First-principles data

Task: estimate the r2SCAN+rVV10 result for CsPbBiS3 (cesium lead bismuth sulfide) (P3m1).
Answer: formation enthalpy -0.8 eV/atom

Task: estimate the r2SCAN+U+rVV10 result for dicalcium ferrite (I-42m).
Answer: maximum local magnetic moment 3.72 μ_B, magnetization 0.00 T and energy gain of the FM state over the most stable alternative spin configuration -214 meV per magnetic atom
Experiment gives Ca2Fe2O5 (Pnma) an ordered moment of 4.5 μB (for Fe, 4.2 K).

Q: What does LDA (VWN)+SOC give for a 2D sheet of yttrium monochloride (remark: doubtful)?
A: The electronic density of states near the Fermi level (within about 0.4 eV) is 1.065 states/eV per atom.

Q: What does HSEsol give for BaCu2In2Se5 (barium copper indium selenide) (P2221)?
A: The calculated band gap is 1.2 eV.

Task: estimate the PBEsol result for willemite-II silicon nitride.
Answer: static ε_r 10
When Si3N4 (phase not stated) is measured, the static permittivity is 7.5 (300 K).

Q: What does PBEsol give for intermetallic YRh3Al (Pm-3m) (remark: without LO-TO splitting)?
A: The top zone-centre optical mode is 526 1/cm.

Task: estimate the r2SCAN+rVV10 result for Th3Pa2SiBi3 (P63/mcm).
Answer: formation enthalpy -0.6 eV/atom

Task: estimate the r2SCAN, of the electrons alone, at long wavelengths result for Pb2B2O5 (C2/c).
Answer: refraction index 2.030 and optical birefringence 0.154

Task: estimate the r²SCAN result for bcc rubidium.
Answer: V/N 95 A^3/atom
In experiments on it, the volume is 88.23 Å³/atom (77 K, diffraction).

Q: What does PBEsol with the coupling to phonons give for CaNi2Ge2 (calcium nickel germanide) (I4/mmm)?
A: The electronic heat capacity coefficient γ_el is 9.95 mJ/(mol K²).

Task: estimate the PET-OMAD-S (machine-learned potential) result for Ir2P (Fm-3m).
Answer: formation enthalpy -0.5 eV/atom

Task: estimate the r²SCAN result for SrPdGe3 (strontium palladium germanide) (I4mm).
Answer: formation enthalpy -0.6 eV/atom

Q: What does PET-OMAD-S (machine-learned potential) give for intermetallic BaAu5 (P6/mmm)?
A: The V/N is 21 A^3/atom.
In experiments on it, the volume is 21.23 Å³/atom (diffraction).

Task: estimate the r2SCAN+rVV10 result for Cs2PoBr6 (P-3m1).
Answer: crystal density 4.83 g/cc, decomposition energy ΔE_d (compound minus competing phases) 22 meV/atom and atomisation energy per atom 2.74 eV/atom
Experimentally, Cs2PoBr6 (face-centered cubic, Fm-3m) has a density of 4.75 g/cm³.

Task: estimate the r2SCAN+rVV10 result for Lu7Ni2Te2 (lutetium nickel telluride) (Imm2).
Answer: V/N 24 A^3/atom
As measured, it has a volume of 24.54 Å³/atom (diffraction).

Task: estimate the a calculation of effective masses (r2SCAN on HSE06's structure, without spin-orbit coupling) result for Ac2ZnO4 (actinium zinc oxide) (I4/mmm) (remark: or more).
Answer: largest principal effective mass of holes 50 m0